formula; space group; case; experiment; theory; remark; result
C₁₀H₁₄CdN₄O₄; P1̄, No. 2; (001) facet, top layer H, then H and H; -; r2SCAN+rVV10; -; mean in-plane tensile surface stress 0.1 N/m
Cu2PuCl6; P21/c; -; -; r2SCAN+U+rVV10; -; "Cu magnetic moment -0.05 Bohr magnetons; Pu magnetic moment 3.97 Bohr magnetons"
TaNbCN; P3̄m1, No. 164; -; -; DFT-PBEsol; -; "density of states N(E) averaged over approximately E_F ± 0.2 eV 0.506 states/eV per atom; arithmetic mean of the Voigt and Reuss shear moduli 201.5 GPa; Hill Young's modulus E_H 498.6 GPa; elastic stiffness c11 538.5 GPa; elastic stiffness c12 160.1 GPa; elastic stiffness c13 194.8 GPa"
Ag5Cu; P-3m1; (11-20) surface, 8.5 Å film; -; DFT-PBEsol; -; surface energy 1.18 J m-2
Ti₃InN; Cmmm, No. 65; -; -; DFT (r2SCAN); -; "stiffness matrix element C11 255 GPa; stiffness matrix element C12 96.9 GPa; stiffness matrix element C13 88.2 GPa; stiffness matrix element C22 190 GPa; stiffness matrix element C23 84.5 GPa; stiffness matrix element C33 265 GPa"
VCo2Pt6; Fmmm; -; -; DFT (r2SCAN); -; "stiffness matrix element C11 342 GPa; stiffness matrix element C12 175 GPa; stiffness matrix element C13 218 GPa; stiffness matrix element C22 345 GPa; stiffness matrix element C23 175 GPa; stiffness matrix element C33 340 GPa"
PtI₃; C2/c, No. 15; Te_I defect, crystallographic site 8f, atomic coordinates (0.14, 0.1, 0.12); -; hybrid DFT (HSE06); -; "(0/1+) level relative to the valence band maximum 0.23 eV; (0/1+) level's depth below the conduction band minimum 0.78 eV; (1-/0) level relative to the valence band maximum 0.82 eV; (1-/0) level's depth below the conduction band minimum 0.18 eV"
TiSi₂; Pnma, No. 62; -; TiSi2 (Fddd): longitudinal speed of sound 8.63 km/s (at room temperature, from the elastic constants, on a single crystal), transverse speed of sound 5.34 km/s (at room temperature, from the elastic constants, on a single crystal), mean speed of sound 5.894 km/s (single crystal, Hill average of Nakamura's measured single-crystal elastic constants), Debye temperature 727 K (single crystal, from elastic constants, Hill average of Nakamura's measured single-crystal elastic constants); DFT (r2SCAN); metallic, and in good metals electrons carry most of the heat; "Pugh ratio (K/G) 1.25; speed of longitudinal sound waves 7.92 km/s; S-wave velocity V_S 4.93 km/s; mean sound velocity v_m 5.44 km/s; characteristic Debye temperature Θ 665 K; lower limit of lattice thermal conductivity 1.7 W m⁻¹ K⁻¹"
Y₃CuGeSe₇; P6₃, No. 173; at a temperature of 600 K; -; DFT (r2SCAN); -; "phononic part of the thermal conductivity for heat flow along the crystallographic a axis 0.81 W m⁻¹ K⁻¹; lattice thermal conductivity κ_l in the b direction 0.81 W m⁻¹ K⁻¹; κ_ph ∥ c 0.79 W m⁻¹ K⁻¹"
BiPtTe; Pmn2₁, No. 31; -; -; r2SCAN+rVV10; -; magnetic moment 0.00 Bohr magnetons per atom
LiO₂Cl; P4₂/ncm, No. 138; atomically thin sheet, 2L; -; r2SCAN+D3(BJ); -; cleaving energy 0.35 J m-2
K₂GeSi₃O₉; P6₃/m, No. 176; -; -; r2SCAN shifted to the HSE06 gap; -; "refractive index in the long-wavelength limit 1.61; high-frequency dielectric constant 2.59; refractive index n (λ = 589 nm) 1.62; Δn (long-wavelength limit) 0.012; birefringence Δn at 589 nm 0.012; Abbe no. 79"